First-principles data

monoclinic gallium monotelluride (C2/m, monoclinic), two-dimensional crystal, 1 layer thick by SevenNet-l3i5+D3(BJ) (machine-learned potential) → cleavage energy 0.3 J/m2
Pb3Sn2S2Se3 (R3m, rhombohedral) by PBE → lowest optical phonon at the zone centre (negative if imaginary) 24.03 cm⁻¹
Mg2GeSiN4 (P21) by PBEsol → hole mass (harmonic mean over directions) 1.587 m_e
KBaNb2N4 (P21/m, monoclinic) by r2SCAN → density 5.14 g/cm³, energy above competing phases 22 meV/atom, cohesive energy 5.48 eV/atom, states at Fermi level 0.23 per eV per atom
GdSBr (Pmmn, orthorhombic) by r2SCAN+rVV10 → computed band gap of a free layer 2.98 eV
aluminium nitride, -1.5% (0001) biaxial strain by PET-MAD-S 1.6+D3(BJ) (machine-learned potential) → volume 10 Å³/atom [experiment: unstrained AlN (P63mc): volume = 10.43 Å³/atom (diffraction)]
body-centered tetragonal indium metal by PBEsol (remark: doubtful) → shear modulus (Hill average) 4.54 GPa, Poisson's ratio (Hill average) 0.451, longitudinal speed of sound in a polycrystal 2.604 km/s, transverse speed of sound in a polycrystal 0.780 km/s, elastic Debye temperature 89.86 K [experiment: shear modulus = 3.73 GPa (face-centred tetragonal), Poisson's ratio = 0.45 (cast), longitudinal speed of sound = 2.56 km/s (polycrystal, 293 K), transverse speed of sound = 710 m/s (A6 (tetragonal)), Debye temperature = 108 K (low-temperature value)]
RuRh (C2/m, monoclinic), (001) face, thickness t = 16.5 Å by r2SCAN → density of states within about 0.2 eV of the Fermi level 1.217 states/eV per atom
Mo(OH)3 (P1, triclinic) by PBE → density 4.25 g/cm³, cohesive energy 4.39 eV/atom
Ho3Sc (Pm-3m, cubic), ISPIN = 1 by r2SCAN → density 7.60 g/cm³, states at Fermi level 1.658 per eV per atom
Pd3In2 (Pnma, orthorhombic) by r2SCAN → magnetic moment 0.0 μB/atom
ScCrH4 (P4/mmm) by r2SCAN → density 3.59 g/cm³, cohesive energy 3.17 eV/atom, states at Fermi level 0.169 per eV per atom
Zr6NiAl2 (P-62m, hexagonal) by r2SCAN → bulk modulus 109 GPa
HfMoSi (P4/nmm, tetragonal) by r2SCAN, for the best-conducting or the mean polarisation → energy of the lowest plasmon for the best-conducting or the mean polarisation 20.22 eV
FeZn11Ga2 (C2/m, monoclinic) by PBE → formation energy 0.0 eV/atom
Hg2P2Se6 (R-3) by HSE06+D3 → volume 24 Å³/atom [experiment: Hg2P2Se6 (C2/c): volume = 25.06 Å³/atom (diffraction)]
HfTaTeI7 (P-1, triclinic) by HSE06 → computed band gap 0.7 eV
Sr2CoRuO6 (Cmc21, orthorhombic) by a learned potential, on a structure that the potential relaxed and DFT didn't → volume by a learned potential, on a structure that it relaxed and DFT didn't 11.94 Å³ per atom, formation energy by a learned potential, on a structure that it relaxed and DFT didn't -2.045 eV per atom, energy above rivals by a learned potential, on a structure that it relaxed and DFT didn't 4 meV per atom
ordered W0.5Mo0.5C (Imm2, orthorhombic) by r2SCAN → formation energy -0.2 eV/atom
zinc-blende cadmium monosulfide (F-43m, cubic) by PBEsol (remark: doubtful) → mean linear thermal expansion coefficient at 300 K 3.748 10⁻⁶/K [experiment: CdS (wurtzite, P63mc): linear thermal expansion coefficient = 4 10⁻⁶/K]
ordered Ba0.5Sr0.5VO3 (Fm-3m, cubic) by r2SCAN → magnetic moment 0.2 μB/atom
BaCuSb (P63/mmc, hexagonal) by r2SCAN+rVV10 → density 6.22 g/cm³, energy above competing phases -22 meV/atom, cohesive energy 3.89 eV/atom
ordered AlP0.5Sb0.5 (P3m1, trigonal), -3% (0001) biaxial strain by PET-OMat-S (machine-learned potential) → energy relative to the unstrained cell 18.93 meV/atom, mean in-plane stress, positive in tension -4.066 GPa
ordered Rh4Hg1.5Zn1.5Sn (Pm-3m, cubic) by r2SCAN → density 12.48 g/cm³, cohesive energy 3.74 eV/atom, states at Fermi level 0.40 per eV per atom
Ir2P2SeS (P21) by r2SCAN → computed band gap 1.8 eV
AgPaSe3 (R3c) by r2SCAN+rVV10 → formation energy -1.0 eV/atom
RhPtPbSb (P3m1, trigonal) by isotropic Eliashberg theory in PBEsol → superconducting temperature by isotropic Eliashberg theory 1.2 K
K2BaSiTe4 (I-42m, tetragonal) by r2SCAN+rVV10 → volume 36 Å³/atom
RaThTe4 (P21, monoclinic), gap: G0W0, wavelength: 1064, thickness: 500 by r2SCAN+rVV10 with independent particles and G0W0's gap, where absorption reaches 1 per μm (remark: by direct transitions alone, 0.63 eV above the indirect gap) → photon energy at which absorption reaches 1 per μm 1.36 eV
ordered Zn3Al1.5Ga0.5O6 (Pm, monoclinic) by PBE → hole mass (harmonic mean over directions) 1.179 m_e, energy of mixing from Zn3Ga2O6 and Zn3Al2O6 in the R3m structure 14.65 meV/atom
Tl3TcO5 (R-3) by r2SCAN → volume 22 Å³/atom
Cr3WO8 (P2, monoclinic) by r2SCAN+U → density 6.44 g/cm³